Simulation summary

- AgAuO3 (space group Cc, no. 9): HSE06 volume 13.0 Å³/atom
- CaSnZn (space group C2/m, no. 12): WC volume 23.2 Å³/atom; vs measured: CaSnZn (P63mc): volume 23.86 Å³/atom (diffraction)